| Element | First ionisation energy (eV) |
|---|---|
| indium | 5.79 |
| tin | 7.34 |
| antimony | 8.61 |
| tellurium | 9.01 |
| iodine | 10.45 |
| xenon | 12.13 |
| cesium | 3.89 |
| barium | 5.21 |
| lanthanum | 5.58 |
| cerium | 5.54 |